Laboratory data

| compound | unit-cell volume [Å³], lab-measured |
|---|---|
| Sr2CoGe2O7 (P-421m, 24 atoms per cell, 295 K, powder XRD) | 355 |
| Co2FeSi (full-Heusler L2_1, Fm-3m, Z = 4) | 181 |
| SmRh2Ge2 (CeAl2Ga2 type, I4/mmm, Z = 2) | 175 |
| PbTiO3 (tetragonal perovskite, P4mm, 5 atoms per cell, 298 K) | 63 |
| Sm3InN (Pm-3m, 5 atoms per cell, diffraction) | 118 |
| Ni(HO)2 (P-3m1, 5 atoms per cell, X-ray powder diffraction) | 39 |
| C6H8PO3N (P21, Z = 2, 200 K, diffraction) | 370 |
| BiSI (Pnma, 12 atoms per cell, powder, 300 K, synchrotron XRD) | 365 |
| V (bcc (A2), Im-3m, 2 atoms per cell, 293 K) | 28 |
| ThTe2I2 (C2/m, 20 atoms per cell, diffraction) | 789 |
| Sm4GaSbS9 (Aea2, Z = 8, 293 K, diffraction) | 2700 |
| BaTiF6 (R-3m, hexagonal axes, 24 atoms per cell, single crystal, single-crystal X-ray diffraction) | 341 |
| U3Ni3Sn4 (I-43d, 40 atoms per cell, diffraction) | 818 |
| ErTi2Ga4 (I4/mmm, 14 atoms per cell, diffraction) | 246 |
| TaS3 (P21/m, Z = 6, 293 K, diffraction) | 445 |
| Na3KAl4Si4O16 (nepheline, P63, Z = 2, natural, K site 30% vacant, X-ray diffraction) | 729 |